Computed values

Task: estimate the DFT (PBEsol) result for zinc oxide.
Answer: volume per atom 11.9 Å3/atom
Experimentally, it has a volume of 11.80 Å³/atom (diffraction).

Q: What does r²SCAN+rVV10 give for SnGeBrF3 (space group P21)?
A: The volume per atom is 20.8 Å3/atom.